Calculated properties

| formula | space group | theory | cell volume per atom [A^3/atom] | observed |
|---|---|---|---|---|
| AlAs (aluminum arsenide) | - | DFT (r2SCAN) | 22.9 | volume 22.67 Å³/atom (diffraction) |
| Ir9 Nb5 Pd2 Re4 | No. 123 | DFT (r2SCAN) | 15.1 | - |
| 1T-hafnium disulphide | No. 164 | r2SCAN+D4 | 22.8 | - |
| Pd7 Rh1 Se1 | No. 38 | DFT (PBE) | 15.9 | - |